Calculated properties

Calculations on Ti5GeN4 (P63/mmc) with r2SCAN yield a bulk modulus of 237 GPa.

Calculations on Sn(TeO<sub>3</sub>)<sub>2</sub> (P2<sub>1</sub>/c) (gap: G0W0) with G₀W₀@r²SCAN yield a calculated minimum direct G0W0 band gap without excitonic effects of 5.75 eV.

With r2SCAN, we obtain for Mg2NiCuGa4 (Amm2) a modulus of rigidity (G) of 48.7 GPa, a Young's modulus of 124 GPa, a Poisson ratio (ν) of 0.27, a density of 6.01 g/cm³, a bulk modulus of 91.0 GPa and an A^U of 0.23.

Calculations on A15 V3Ge (Pm-3n) with HSEsol yield a unit-cell edge length a of 4.699 Å. As measured, V3Ge (Pm-3n) has a = 4.775 Å (diffraction).

With HSE06, we obtain for Sr12Ca4BiAs3Te10 (R-3m) a calculated band gap of 2.1 eV.

Calculations on Fr2SnH6 (P-3m1) with PBEsol yield a formation enthalpy of 0.0 eV atom⁻¹.

With HSE06, we obtain for V<sub>3</sub>Fe (Pm-3n) (-2.25% (001) biaxial strain, out-of-plane dimension fixed) a minimum optical phonon frequency ω<sub>min</sub> at the Γ point (imaginary modes negative) of 182.6 cm-1.

Calculations on Nb<sub>2</sub>Pt<sub>9</sub>Al (P4/mmm) with r2SCAN yield a D(E<sub>F</sub>) with spin-orbit interaction of 0.64 per eV per atom and an atomisation energy per atom including spin-orbit effects of 5.87 eV atom⁻¹.